When Bi$_{2}$S$_{3}$ [R-3c] (-0.8% strain applied along the [0001] axis) is calculated with DFT-HSE06, the volume is 27.9 Å³ per atom. Experimentally, unstrained Bi2S3 (Pnma) has a volume of 25.35 Å³/atom (diffraction).
We ran DFT-r2SCAN on FrKHfO$_{3}$ [Cmcm] and found that its n-type DOS effective mass is 0.39 m₀, its electron effective density of states (Nc) at room temperature is 6.2e+18 cm⁻³, its energy separation between the two lowest conduction bands is 1.42 eV, its hole effective mass is 2.2 m₀, its m$_{dh}$* is 3.6 m₀ and its N$_{v}$ at room temperature is 1.7e+20 cm⁻³.